* Cr<sub>3</sub>GaMn<sub>2</sub>S<sub>8</sub> (R-3m, #166): r2SCAN shifted to the HSE06 gap refractive index for 589 nm light polarised normal to the c axis 3.09, refractive index at 589 nm for light polarized along c 3.10
* In<sub>4</sub>Ag<sub>2</sub>Cu (C2/m, #12): r2SCAN ħω_p 7.23 eV, rms electron group velocity at E<sub>F</sub> 10.9 ×10⁵ m/s, figure of merit ρ<sub>0λ</sub> 10.9 ×10⁻¹⁶ Ω m², minimum unscreened plasma frequency 6.35 eV, highest plasma frequency ω<sub>p</sub> in any direction 7.64 eV, ρλ along the most favorable axis 10.1 ×10⁻¹⁶ Ω m²
* LaFeAsO (lanthanum iron arsenide oxide) (P4/nmm, #129): r2SCAN CBM effective mass 0.87 mₑ
* Sr<sub>2</sub>As<sub>6</sub>O<sub>11</sub> (P1, #1): r2SCAN elastic stiffness C45 -0.1 GPa, elastic stiffness C46 -4.8 GPa, elastic stiffness C56 -3.7 GPa
* ordered Ba<sub>0.5</sub>Sr<sub>0.5</sub>O (R-3m, #166), O vacancy (V<sub>O</sub>), in the growth that favours it most: r2SCAN with HSE06 band edges (remark: further charges may be stable) E<sub>form</sub> at the VBM (q = +2) -5.33 eV, E<sub>form</sub> at the VBM (q = +1) -2.73 eV
* La2CoPt (Amm2): r2SCAN d ln M/d ln V 2.09, bulk modulus under hydrostatic loading 62.5 GPa
* Al<sub>9</sub>Fe<sub>2</sub>Ca (P6/mmm, #191): r2SCAN net magnetization 0.00 μB/atom
* ordered In<sub>0.5</sub>Al<sub>0.5</sub>N (Pmc2<sub>1</sub>, #26): r2SCAN frequency of the strongest Raman-active phonon 634 1/cm, % of total integrated Raman intensity in the dominant peak 35, Raman efficiency (strongest line) 250 ×10⁻⁹ per cm per sr, total Raman scattering efficiency S 700 ×10⁻⁹ per cm per sr, isotropic average of the electronic dielectric tensor 5.50
* C<sub>16</sub>H<sub>12</sub>CoN<sub>2</sub>O<sub>6</sub> (P2<sub>1</sub>/c, #14), N(1s) photoemission peak, reference: TiN, in space group 225: r2SCAN electron binding energy with the valence band edge E<sub>v</sub> taken as zero 397.89 eV, core-level ΔE<sub>b</sub> 0.72 eV, ΔBE (initial-state contribution) -1.52 eV, core-level shift due to final-state effects 2.24 eV
* NbCrF<sub>6</sub> (P4/mmm, #123): PET-OMat-S (machine-learned potential) (remark: doubtful: it relaxed to a cell whose proportions differ from the given one's by over 8%) cell volume per atom 18.4 Å3/atom; vs measured: NbCrF6 (I4/mmm): volume 16.22 Å³/atom (293 K, diffraction)
* GaZr<sub>2</sub>Sb<sub>3</sub> (P-4m2, #115): r2SCAN centroid of the occupied Sb 5s PDOS (E<sub>F</sub> = 0) -9.36 eV, Sb 5p electron count per atom (filled states) 3.4, centroid of the occupied Sb 5p PDOS (E<sub>F</sub> = 0) -2.80 eV
* C<sub>16</sub>H<sub>24</sub>Mn<sub>3</sub>N<sub>22</sub>O<sub>10</sub> (P-1, #2): r2SCAN+rVV10 electron effective mass m<sub>n</sub>* (density of states) 7.4 mₑ, N<sub>c</sub> at 300 K 5e+20 per cm³, gap to the next-higher conduction band in the same spin channel 0.00 eV, hole effective mass m<sub>h</sub>* 46 mₑ, m*<sub>DOS</sub>,h 8.8 mₑ, valence-band effective DOS at 300 K 6.5e+20 per cm³
* Fr2NaGaF6 (R-3m): r2SCAN distance between the nearest gallium and fluorine atoms 1.90 Å, distance between the nearest sodium and fluorine atoms 2.32 Å, distance between the nearest francium and fluorine atoms 3.16 Å
* RhSr<sub>2</sub>F<sub>8</sub> (C2/m, #12): r2SCAN net magnetization 0.00 μB/atom
* ZrSiO<sub>4</sub> (zirconium orthosilicate) (I4<sub>1</sub>/amd, #141): PBE cell parameter a 6.678 Å; vs measured: a = 6.59, c = 5.99 Å (zircon)
* MoNbTi (Fmm2, #42): r2SCAN mean Bader basin volume V<sub>Bader</sub> of Ti 12.6 Å3, mean Bader basin volume V<sub>Bader</sub> of Nb 18.5 Å3, mean Bader basin volume V<sub>Bader</sub> of Mo 19.1 Å3
* ordered CaHg<sub>0.5</sub>Zn<sub>1.5</sub>O<sub>3</sub> (P3m1, #156): MACE-MPA-0 (machine-learned potential) single-crystal elastic constant C44 10.88 GPa, Poisson's ratio ν<sub>H</sub> in the Hill approximation 0.398, v<sub>L</sub> (polycrystal) 4.723 km s⁻¹, v<sub>t</sub> (polycrystal) 1.946 km s⁻¹, Debye temperature (elastic) 264.4 K
* Mo<sub>3</sub>Nb<sub>2</sub>Ta (P4/mmm, #123): r2SCAN formation energy per atom -0.15 eV atom⁻¹
* PVS<sub>4</sub> (P-1, #2), neutral vanadium vacancy (Vac<sub>V</sub>), 36-atom cell: PBEsol+DMFT maximum PM-phase persistent d-shell moment 0.609 Bohr magnetons, highest instantaneous on-site magnetic moment of the d electrons 1.861 Bohr magnetons
* ordered Hg<sub>0.75</sub>Zn<sub>0.25</sub>Cl<sub>2</sub> (R-3m, #166): r2SCAN+rVV10 energy above the convex hull 37 meV/atom, atomisation energy per atom 2.15 eV atom⁻¹, ρ<sub>calc</sub> 5.39 g/cm³, heat of formation with spin-orbit effects included -0.944 eV atom⁻¹
* Sc<sub>5</sub>O<sub>2</sub> (C2/c, #15): r2SCAN net magnetization 0.00 μB/atom
* HfY<sub>2</sub>CaAs<sub>4</sub> (P2/m, #10), Sc incorporated on the Hf sublattice (Sc<sub>Hf</sub>), 1 in 4: PBEsol energy of substitution -0.29 eV
* USrRb<sub>2</sub>Te<sub>4</sub> (P2/m, #10): r2SCAN+rVV10 magnitude of m<sub>s</sub>(U) with SOC 2.08 Bohr magnetons, total spin magnetic moment with spin-orbit coupling 1.93 μB per formula unit
* Pb3Zn3V2TeO14 (P321): r2SCAN energy above the convex hull 0.0 meV/atom, atomisation energy per atom 4.62 eV atom⁻¹, ρ<sub>calc</sub> 6.30 g/cm³, heat of formation with spin-orbit effects included -1.785 eV atom⁻¹; vs measured: density 6.374 g/cm³ (trigonal, polycrystal, X-ray density)